| Crystal | Symmetry | Functional | Remark | Result | measured |
|---|---|---|---|---|---|
| orthorhombic BiTe3Y4 | Pmmm | r2SCAN meta-GGA | - | mass density 6.583 g/cm^3; average nearest-neighbour interatomic distance 3.100 Å | - |
| monoclinic CoMn2O4S2 | Cm | MS-B86bl | - | calculated energy gap 0.00 eV | - |
| orthorhombic disulfur dibromide | Aea2 | r2SCAN+rVV10 | - | volume per atom 28.6 Å³ per atom | volume 30.02 Å³/atom (diffraction) |
| tetragonal CrSiV2 | P42/mmc | r2SCAN meta-GGA | - | PDOS(EF) of vanadium 3d orbitals per eV per atom of V 0.67; PDOS(EF) of chromium 3d orbitals per eV per atom of Cr 0.52; PDOS(EF) of silicon 3p orbitals per eV per atom of Si 0.065 | - |
| tetragonal Br3Cl2Li2Na3 | I4/mmm | r2SCAN+rVV10 | - | conduction-band effective mass 0.39 m₀ | - |
| Fd-3m PrPt2(110) on Im-3m Ta(110) | - | r2SCAN+rVV10 | - | interface separation energy 4.14 J/m²; shortest distance across the interface 2.49 Å; junction contact potential -1.48 eV | - |
| orthorhombic Mg4Sc5Zn2 | Pbam | r2SCAN meta-GGA | - | calculated energy gap 0.00 eV | - |
| tetragonal Cu2O2Sr | I41/amd | rigid-ion Morse (force field) | doubtful: it relaxed to a cell whose proportions differ from the given one's by over 8% | minimum optical phonon frequency ω_min at the Γ point (imaginary modes negative) -63.59 cm-1 | - |